First-principles data

We ran r2SCAN+rVV10 on silver iodide (AgI3) (space group No. 166) and found that its volume per atom is 38.2 Å^3/atom. When Ag3Au (space group Fm-3m) is calculated with PET-OMAD-S (machine-learned potential), the volume per atom is 16.8 Å^3/atom. We ran PBEsol on C1 Ga2 N1 Ti4 (space group No. 164) and found that its volume per atom is 13.0 Å^3/atom. We ran LDA on antifluorite Li2S (space group Fm-3m) and found that its volume per atom is 14.8 Å^3/atom. Measurements on it find a volume of 15.62 Å³/atom (diffraction).